formula & space group & case & functional & remark & result & experiment \\
\hline
ErZr$_{3}$Ru$_{4}$(111) surface & #229 & - & r2SCAN & - & surface energy 2.42 J/m2 & - \\
Sr$_{7}$NbSi$_{2}$N$_{9}$ & #11 & - & r2SCAN & - & electrons per atom (filled shells, Nb 4d) 3.1; band centre from the valence band top (filled shells, Nb 4d) -2.74 eV; electrons per atom (filled shells, Si 3p) 1.1; band centre from the valence band top (filled shells, Si 3p) -3.89 eV; electrons per atom (filled shells, N 2p) 4.6; band centre from the valence band top (filled shells, N 2p) -2.00 eV & - \\
BeF$_{2}$(10-10)/ScAlO$_{3}$(110) interface & - & - & r²SCAN+rVV10 & - & work of separation 2.24 J/m²; shortest distance across 1.59 Å; interface dipole 2.12 eV & - \\
Ca$_{3}$AgGa$_{3}$Si$_{2}$ & #189 & - & r2SCAN & - & mean interband ε2 from 800 to 2500 nm 25 & - \\
tetragonal YSi$_{2}$ & - & Hf$_{\mathrm{Y}}$, 1/10 substitution & r2SCAN & - & lattice constant a 3.903 Å; lattice constant c 14.88 Å; mean distance from the doped site to its 12 nearest neighbours 3.004 Å; change in volume per atom -1.459 % & - \\
Mg$_{6}$HgMnO$_{8}$ & #123 & double counting: following, kelvin: 600 & PBEsol+DMFT at 600 K, paramagnetic & - & paramagnet's gap by DMFT 1.0 eV; paramagnet's largest lasting local moment along one axis by DMFT 4.80 μB; largest instantaneous local moment along one axis by DMFT 4.82 μB & - \\
a-C$_{7}$H$_{3}$ (density 2.146 g/cm³) & - & - & r²SCAN+rVV10 & a learned potential made the glass & Cahill-Pohl minimum thermal conductivity at 300 K 1.9 W/(m K); Cahill-Pohl minimum thermal conductivity at high temperature 3.7 W/(m K); longitudinal speed of sound 11.1 km/s; transverse speed of sound 6.27 km/s & - \\
C49 TiSi$_{2}$ & #63 & - & r2SCAN & - & bulk modulus 135 GPa & TiSi2 (Fddd): bulk modulus = 148.9 GPa (single crystal, Hill average of Nakamura's measured elastic constants) \\
BaCaBi$_{4}$O$_{8}$ & #160 & - & r²SCAN shifted to the HSE06 gap & - & refractive index at long wavelengths 2.30; electronic permittivity 5.30; refractive index at 589 nm 2.46; birefringence at long wavelengths 0.002; birefringence at 589 nm 0.046; onset of direct absorption at 1 per μm 2.63 eV & - \\
Sc3Zr3IrTe2 & P-62m & - & r2SCAN & - & interband ε2 (3 eV) 11; interband ε2 (5 eV) 7.5 & - \\
Zr$_{3}$TaFe$_{8}$ & #160 & - & r2SCAN & - & nearest neighbours (Fe–Fe) 2.46 Å; nearest neighbours (Zr–Fe) 2.87 Å; nearest neighbours (Ta–Fe) 2.89 Å & - \\
Au$_{4}$In$_{2}$Sb & #11 & In$_{\mathrm{i}}^{0}$, 28-atom supercell & r2SCAN & - & density of states within about 0.4 eV of the Fermi level 0.369 states/eV per atom & - \\
marcasite-type CoSb$_{2}$(110) surface & - & terminated by Sb over Sb and 2 Co & r2SCAN & - & outer atoms move out from slab middle (Sb) -0.30 Å & - \\
tetragonal zircon BiVO4 & I41/amd & interstitial V & DD-RSH-CAM & further charges may be stable & transition level below conduction band (+5/+4) 4.08 eV; transition level above valence band (+4/+3) 1.68 eV; transition level below conduction band (+4/+3) 3.00 eV; transition level above valence band (+3/+1) 2.60 eV & - \\
Mo$_{2}$RhCu & #47 & - & LDA & - & volume 13.6 Å³/atom & - \\
GaGeO$_{3}$ & #15 & - & r2SCAN & - & magnetic moment 0.00 μB/atom & - \\
PrCuO$_{3}$ & #167 & - & r²SCAN+U & - & volume 11.3 Å³/atom & - \\
Na$_{2}$MgPb & #194 & - & r²SCAN with spin–orbit coupling & The undoped crystal's own electrons and holes change the coefficient by 10 μV/K or more up to 10²⁰ per cm³ at 300 K, up to 10²⁰ at 600 K and up to 10²⁰ at 900 K, and the second set's often at heavier doping and lower temperature too. Those values, of which some even have their sign reversed, hang on the overlap, and on giving electrons and holes the same relaxation time. r2SCAN can close a real gap. HSE06 gives these bands no gap & undoped Seebeck coefficient with scattering by density of states (900 K) -3 μV/K & - \\
hexagonal ZnSe & - & +3% [11-20] uniaxial strain, lateral dimensions fixed & SOGGA11 & - & hole mass (harmonic mean over directions) 0.309 m_e; energy relative to the unstrained cell 4.938 meV/atom; uniaxial stress, positive in tension 2.488 GPa & unstrained ZnSe (zincblende, F-43m): hole mass = 0.6 m_e \\
Hf$_{3}$Ge$_{2}$ & #127 & at T = 300 K & r2SCAN & - & frequency below which heat is carried (50%) 60 cm-1; frequency below which heat is carried (90%) 108 cm-1 & - \\
CaNiAsN & #129 & - & r2SCAN & - & elastic constant (C11) 174 GPa; elastic constant (C12) 68.8 GPa; elastic constant (C13) 78.0 GPa; elastic constant (C33) 230 GPa; elastic constant (C44) 70.2 GPa & - \\
Cs$_{2}$NaHgF$_{6}$ & #225 & at a pressure of 4 GPa & r2SCAN & doubtful: the average over energy may be far from the value at the Fermi level itself, and can even change the other way & density of states within about 0.2 eV of the Fermi level 0.841 states/eV per atom & - \\
Na$_{2}$PdF$_{6}$ & #164 & at a pressure of 5 GPa & r2SCAN & - & static dielectric constant 9.9 & - \\
fransoletite (Ca$_{3}$Be$_{2}$(HPO$_{4}$)$_{2}$(PO$_{4}$)$_{2}$·4H$_{2}$O) & - & - & r2SCAN & - & energy above hull 0.0 meV/atom; cohesive energy 4.98 eV/atom; density 2.56 g/cm³ & density = 2.53 g/cm³ (fransoletite, X-ray cell) \\